DFT results

Within N12-SX, cubic Cu₃Ni intermetallic [Fm3̄m] is found to have a density of states N(E) averaged over approximately EF ± 0.2 eV of 0.266 states/eV per atom and an average Fermi velocity of 8.550 10⁵ m/s.
cubic Mo₆CuPt intermetallic [Pm3̄] was studied in r2SCAN meta-GGA, where its mean atomic volume equals 15.1 Å³/atom.
α-lithium nitride (-2% (0001) biaxial strain) was studied in AM05 (remark: doubtful), where its average high-frequency dielectric constant equals 5.944 and its long-wavelength index of refraction (isotropic average) equals 2.438. Measurements on unstrained Li3N (P6/mmm) find a refractive index of 2.12 (at 589 nm, only one index listed).
Within r2SCAN meta-GGA, a (201̄)-oriented surface of monoclinic Ag₂Ga₂TeS₃ [C2] (terminated by Ag over S, from the bulk band edges) is found to have a VBM depth below vacuum of 5.59 eV.
Within r2SCAN+rVV10 shifted to the HSE06 gap, CsGaS₂-mC16 [C2/c] is found to have an energy at which direct absorption first reaches 1 per micrometre of 4.61 eV, a theoretical absorption onset energy minus bandgap of 0.20 eV, an energy at which direct absorption first reaches 10 per micrometre of 5.00 eV, an α_dir(589 nm) of 0.00 per μm and an ideal solar cell efficiency for a 0.5 μm thick absorber with direct absorption only of 0.0 %.
a-Si₀.₇₁Sc₀.₂₉O₁.₅₆₅N₀.₁₉₃ was studied in HSE06 hybrid DFT (remark: a learned potential made the glass), where its theoretical E_gap (incl. tail states) equals 4.822 eV.
Within DFT (PBEsol), trigonal MgCdSSe [P3m1] (at p = 3 GPa) is found to have a directional harmonic mean hole mass ⟨1/mh*⟩⁻¹ of 0.511 m_0.
A (011)-oriented surface of orthorhombic cesium copper thorium telluride CsCuThTe₃ [Cmcm] was studied in r2SCAN+rVV10, where its surface formation energy equals 0.44 J m-2.
rhombohedral Zr₂BTe [R3̄m] was studied in DFT (PBEsol) (remark: without LO-TO splitting), where its top zone-centre optical mode equals 510 cm⁻¹.
The O self-interstitial in triclinic lanthanum disilicate [P1] was studied in DD-RSH-CAM, where its transition level ε(2+/+) measured from the VBM equals 1.93 eV, its transition level ε(2+/+) measured down from the CBM equals 5.94 eV, its transition level ε(+/0) measured from the VBM equals 1.94 eV, its transition level ε(+/0) measured down from the CBM equals 5.92 eV, its transition level ε(0/-) measured from the VBM equals 4.30 eV and its transition level ε(0/-) measured down from the CBM equals 3.56 eV.
Within HSE06 hybrid DFT, Ni3(PO4)2 [Cmce] is found to have a theoretical bandgap of 4.92 eV. Experiment gives Ni3(PO4)2 (P21/c) a band gap of 4.74 eV (powder, diffuse reflectance).
Within r2SCAN meta-GGA, B1 indium arsenide is found to have a vibrational free energy at 50 K of 17 meV per atom, a vibrational free energy at 100 K of 10 meV per atom, a vibrational free energy at 200 K of -20 meV per atom, a vibrational free energy at 298 K of -62 meV per atom, a vibrational free energy at 600 K of -234 meV per atom and a vibrational free energy at 1000 K of -523 meV per atom.